Calculations on the point defect Ir_Rh in CoRhMg₂Sb₂ (C2/c) (1-in-4 replacement) with DFT-PBEsol yield a lattice constant a of 8.462 Å, a lattice constant b of 12.40 Å, a lattice constant c of 5.956 Å, a mean distance from the doped site to its 12 nearest neighbours of 2.806 Å and a change in volume per atom of 0.073 %.
In experiments on Cd2EuP2 (P-3m1), a = 4.325, c = 7.177 Å (trigonal CaAl2Si2-type, 298 K, XRD). With DFT-PBE, we obtain for Cd₂EuP₂ (P3̄m1) a lattice constant a of 4.360 Å and a lattice constant c of 7.073 Å.